DFT results

- TaFePtPd (I-4m2), +2% isotropic strain within the (001) plane: HSE06 hybrid DFT calculated electronic band gap 0.00 eV
- AgCuIn2Se4 (I-42m): r²SCAN+rVV10 calculated electronic band gap 0.00 eV [experiment: AgCuIn2Se4 (alloy, I-42d): band gap = 1.14 eV (film, optical absorption)]
- BaSr3Zr4Se12 (Pm): HSE06 hybrid DFT calculated electronic band gap 0.87 eV
- YPo (P63/mmc): HSE06 hybrid DFT calculated electronic band gap 0.00 eV
- MoRuAl4 (Cmmm), (010) surface, 16.9 Å slab: LDA (VWN) calculated electronic band gap 0.00 eV
- LiScS2 (I41/amd): DFT-LDA calculated electronic band gap 0.99 eV
- CsMgUF6 (Imma): r²SCAN+U calculated electronic band gap 1.97 eV
- Li4CoPoO6 (C2): HSE06 hybrid DFT calculated electronic band gap 1.92 eV
- Sr2SnO4 (Cmce): DD-RSH-CAM calculated electronic band gap 6.27 eV [experiment: optical gap = 4.6 eV (roughly, at an unstated temperature, by optical absorption)]
- Mg3AuBi (P21/m): HSE06 hybrid DFT calculated electronic band gap 0.00 eV
- RbTl2MoCl8 (P2/m): HSE06 hybrid DFT calculated electronic band gap 0.62 eV
- LuScCF2 (C2/m): BEEF-vdW calculated electronic band gap 1.00 eV
- CaRu4Ge6 (I-42m): vdW-DF3-opt1 calculated electronic band gap 0.00 eV
- TbEr(PO4)2 (I-4m2): HSE06 hybrid DFT (remark: 4f levels left out) calculated electronic band gap 8.02 eV
- orthorhombic MgGeN2: HSE06 hybrid DFT calculated electronic band gap 4.14 eV [experiment: MgGeN2 (Pna21): band gap = 4.28 eV (film, optical transmittance)]
- Fr3(B12H12)Cl (R-3m): HSE06 hybrid DFT calculated electronic band gap 6.01 eV